Computed values

La2O2(CN2) (P63/mmc)
functional: r2SCAN
electronic part of the relative permittivity (ε_el): 3.95
vibrational part of the static dielectric constant: 9.19
refractive index: 1.99
birefringence Δn: 0.287
below-gap reflectance: 0.109
electronic polarizability α_e: 13.8 Å³ per formula unit

tetragonal Ag2BaO2 (I4_1/amd), Eu_Ag center, μ_i fixed by the host's decomposition phases
functional: r²SCAN with HSE06 band edges
remark: further charges may be stable
defect formation energy at mid-gap: 3.20 eV

monoclinic AuBi2Se2 (P2_1/m)
functional: r²SCAN+rVV10
density of states at the Fermi level: 0.19 per eV per atom

monoclinic Ga7Au4Mg3 (C2/m)
functional: r2SCAN
bulk resistivity times mean free path along the axis where the product is largest: 21.5 ×10⁻¹⁶ Ω m²

Ba4CaSe5 (R-3m)
functional: MACE-MPA-0 (machine-learned potential)
min. optical phonon freq. at Γ (imag. as negative): 38.96 cm⁻¹

trigonal Ag2RbFrTe2 (P-3m1)
functional: r²SCAN+rVV10
rubidium 4p occupation number per atom: 6.0
rubidium 4p band centre (filled states only, valence band top at zero): -11.51 eV
silver 4d occupation number per atom: 9.9
silver 4d band centre (filled states only, valence band top at zero): -4.23 eV
tellurium 5s occupation number per atom: 1.8
tellurium 5s band centre (filled states only, valence band top at zero): -10.86 eV

monoclinic Zr8GeSi7 (C2)
functional: r2SCAN
ΔE_f: -0.96 eV per atom

Au3Ga(NO2)4(NO3)16 (P-1)
functional: HSE06+D3
theoretical fundamental gap including spin–orbit effects: 3.52 eV
density ρ: 2.92 g/cm^3
ΔE vs. competing phases: 5 meV/atom

2H delafossite cuprous aluminate, temperature: 300
functional: r2SCAN
max. principal κ_L (300 K, BTE, r2SCAN): 79.63 W m-1 K-1
mean κ_lat at 300 K with no phonon–isotope scattering (r2SCAN phonon BTE): 64.66 W m-1 K-1
four-phonon contribution to the total scattering rate of heat-carrying phonons at 300 K (BTE, r2SCAN): 7.4 %
phonon mean free path at which the normalized cumulative κ_L reaches 0.5 (BTE with r2SCAN, T = 300 K): 77.4 nm
r2SCAN-BTE κ_l ∥ a at 300 K: 55.66 W m-1 K-1
b-axis lattice thermal conductivity at 300 K from the Boltzmann transport equation with r2SCAN: 55.66 W m-1 K-1
experiment: CuAlO2 (delafossite, R-3m): thermal conductivity 3.5 W/(m K) (298 K)

orthorhombic Bi2CaBa2 (Cmc2_1)
functional: r²SCAN+rVV10
c-axis hole effective mass: 0.65 mₑ
hole effective mass along a: 0.86 mₑ
b-axis hole mass m_h,b: 2.6 mₑ

Mg2ZrTa3N6 (C2/m)
functional: r2SCAN
unscreened plasma frequency: 4.06 eV
root-mean-square Fermi velocity: 5.03 ×10⁵ m/s
bulk resistivity × electron mean free path: 16.4 ×10⁻¹⁶ Ω m²
lowest Drude plasma frequency: 2.87 eV
ω_p,max: 4.78 eV
ρλ product along the best axis: 12.3 ×10⁻¹⁶ Ω m²

La2FeAlO6 (R-3)
functional: r²SCAN+U and HSE06
frequency ω of the strongest infrared-active mode: 309 cm⁻¹
integrated IR intensity (strongest peak): 3092 km/mol
total infrared intensity: 10289 km/mol
highest polar LO phonon frequency: 706 cm⁻¹

monoclinic Zn5Au2Ag5 (C2/m)
functional: r2SCAN
⟨V_Bader⟩(Ag): 17.1 Å^3
⟨V_Bader⟩(Au): 20.4 Å^3
⟨V_Bader⟩(Zn): 13.0 Å^3

tetragonal Sr5Te4Se (I4/mmm)
functional: r²SCAN+rVV10
root-mean-square displacement of Sr along one axis at 298 K: 0.108 Å
root-mean-square displacement of Te along one axis at 298 K: 0.102 Å
root-mean-square displacement of Se along one axis at 298 K: 0.111 Å

tetragonal ZnAgYLa (P4mm)
functional: r2SCAN
absorption cross section per particle volume (C_abs/V) for a small sphere immersed in water, 400 to 700 nm: 22 μm²/μm³
absorption cross section per particle volume (C_abs/V) for a small sphere immersed in water, 700 to 1350 nm: 6.0 μm²/μm³

rhombohedral NbY6Se12 (R-3)
functional: MACE-MPA-0 (machine-learned potential)
K_0: 43 GPa

tetragonal CuZr2Hf (P4/mmm), biaxially strained by +1.6% in the (001) plane
functional: PBEsol
remark: without LO-TO splitting
highest Γ-point phonon frequency: 181 cm⁻¹

(001)-oriented wurtzite-derived WZn3N4 surface, outermost layer 3 N, subsurface Zn3W, from the bulk band edges
functional: HSE06
VBM depth below vacuum: 7.09 eV

cubic In4PtPd3 (Im-3m)
functional: PBEsol
K_0: 144 GPa

pyrite-type SnN2
functional: r2SCAN
K_0: 211 GPa
experiment: bulk modulus 219 GPa

rhombohedral MnCe3Li3Se8 (R-3m)
functional: r2SCAN
magnetization: 0.19 T
spin polarization at E_F: 100 %

triclinic nitrogen dioxide (P-1), at a pressure of 8 GPa
functional: optPBE-vdW
remark: without LO-TO splitting
highest Γ-point phonon frequency: 1748 cm⁻¹
experiment: NO2 (Im-3) at ambient pressure: highest zone-centre phonon 1724 cm⁻¹ (Raman)

orthorhombic SnPdY2 (Amm2)
functional: r2SCAN
unscreened plasma frequency: 2.86 eV
root-mean-square Fermi velocity: 4.10 ×10⁵ m/s
bulk resistivity × electron mean free path: 26.1 ×10⁻¹⁶ Ω m²
lowest Drude plasma frequency: 1.47 eV
ω_p,max: 4.10 eV
ρλ product along the best axis: 13.6 ×10⁻¹⁶ Ω m²

tetragonal In2Ag2La (I4/mmm)
functional: r2SCAN
zz component of the La electric-field-gradient tensor in its principal axis system: 3.81 ×10²¹ V/m²
η of the EFG at La: 0.00
magnitude of C_Q(La): 19.0 MHz
max. NQR freq. (La): 4.07 MHz
zz component of the Ag electric-field-gradient tensor in its principal axis system: -0.73 ×10²¹ V/m²
η of the EFG at Ag: 0.00

Sc2ZrSe (Cmcm)
functional: r2SCAN
reflectance at 450 nm: 47 %
reflectance at 550 nm: 49 %
reflectance at 633 nm: 49 %
reflectance at 650 nm: 49 %

HfO2 (Pca21), La on Hf's site next to Ta on Hf's site
functional: HSE06
binding energy of the complex (positive if bound) for Fermi energy at mid-gap: 0.32 eV
binding energy of the complex (positive if bound) for neutral pair from neutral constituents: 4.23 eV

tetragonal Pd3Co (P4/mmm), biaxially strained by -1% in the (001) plane
functional: r2SCAN
min. optical phonon freq. at Γ (imag. as negative): 98.04 cm⁻¹

CaFe2O4-type strontium yttrium oxide
functional: r²SCAN+SOC
valence-band spin splitting: 0.00 meV
valence-band spin-splitting constant: 0.00 eV Å
spin-splitting energy ΔE (CB): 0.00 meV
spin-splitting strength α in the conduction band: 0.00 eV Å

Sc8RuAg2 (C2/m)
functional: r2SCAN
⟨V_Bader⟩(Sc): 14.3 Å^3
⟨V_Bader⟩(Ru): 43.7 Å^3
⟨V_Bader⟩(Ag): 39.0 Å^3

hexagonal Sn2PtZr6 (P-62m)
functional: r2SCAN
N(E_F) including spin-orbit coupling: 0.79 per eV per atom

Magnéli phase V5O9 (P-1)
functional: r²SCAN+U+rVV10
K_0: 200 GPa

K2ScUS4 (P2/m)
functional: r2SCAN
magnitude of the spin contribution to the uranium magnetic moment in the presence of SOC: 2.29 μ_B
total spin moment M_spin with spin–orbit coupling (SOC): 2.88 μB per formula unit